Calculated properties

Crystal & Symmetry & Case & Method & Remark & Result & lab value \\
\hline
HoTlTe2 & R-3m & - & r²SCAN+rVV10 & - & c_v at 298 K 0.157 J/(g K) & - \\
CuAu3 (111) [Pm-3m]/BaPdS2 (110) [Cmcm] & - & - & r²SCAN+rVV10 & - & shortest nearest-neighbor distance across the interface 2.33 angstrom; interface dipole barrier 1.92 eV & - \\
CeSbS & P4/nmm & - & r²SCAN+rVV10 & - & density of states at the Fermi energy including spin-orbit interaction 0.15 per eV per atom & - \\
Zn4Au3MgCa2 & P-4m2 & - & r²SCAN & - & Ca 3d partial density of states at the Fermi level per eV per Ca atom 0.62; Au 5d partial density of states at the Fermi level per eV per Au atom 0.060; Zn 3d partial density of states at the Fermi level per eV per Zn atom 0.005 & - \\
NpMnPb2O6 & P2_1/c & - & r²SCAN+U & - & minimum Np–O interatomic distance 2.07 angstrom; minimum Mn–O interatomic distance 2.14 angstrom; minimum Pb–O interatomic distance 2.50 angstrom & - \\
C8H14N4OS & P-1 & - & r²SCAN+rVV10 & - & electron effective mass m_e* at 4° to [1−10] 6.2 m₀; electron effective mass m_e* at 23° to [111] 25 m₀; electron m* at 17° relative to the a–b plane normal 44 m₀ & - \\
NiCa2O4 & I4/mmm & - & r²SCAN+U & - & volume 11.4 Å³/atom & - \\
Rb2KMg3H9 & R-3m & - & r²SCAN & - & volume 14.8 Å³/atom & - \\
Rh3Ni2Mn & Cmmm & - & r²SCAN & - & intraband plasma frequency 4.14 eV; Fermi-surface rms average of v_F 2.77 ×10⁵ m/s; interconnect figure of merit ρλ 9.02 ×10⁻¹⁶ Ω m²; smallest principal plasma frequency 3.36 eV; maximum plasma energy ħω_p 4.56 eV; figure of merit ρλ along the optimal transport axis 7.49 ×10⁻¹⁶ Ω m² & - \\
Cd3CeAs3 & Cmcm & - & r²SCAN+rVV10 & - & maximum local spin magnetic moment μ_spin within a sphere 1.03 μ_B & - \\
La2Ir5B4 & Fmmm & (010) surface & RPBE & - & ΔE_ads of undissociated N2 at the RPBE level -1.19 eV & - \\
wolframite-type gallium tantalate & - & interstitial fluorine & r²SCAN, against HSE06's band edges & - & acceptor energy level E_A measured from the top of the valence band 2.38 eV; depth ΔE of the deepest defect level from the closer of E_c and E_v 2.38 eV & - \\
tungsten diselenide (WSe2) & P6_3mc & - & r²SCAN+rVV10 & without LO-TO splitting & highest-frequency Γ mode without LO–TO splitting 311 cm⁻¹ & WSe2 (P63/mmc): highest zone-centre phonon 310 cm⁻¹ (resonant Raman scattering) \\
ZnAlMoO4 & Cmcm & - & r²SCAN+U & - & valence-band separation E_v1 − E_v2 within the VBM spin channel 0.00 eV & - \\
In2Zn3Ag8 & P2/m & - & r²SCAN & - & electric field gradient V_zz at In -5.13 ×10²¹ V/m²; indium electric field gradient (EFG) asymmetry parameter 0.08; abs(C_Q) for In 95.8 MHz; highest ν_NQR(In) 16.0 MHz & - \\
MoZnO3 & C2/c & - & r²SCAN+U & not an altermagnet & degree of spin polarisation of a current flowing in the best direction 0.00 %; largest altermagnetic band splitting 0.00 eV; avg. altermagnetic splitting ΔE_avg 0.000 eV & - \\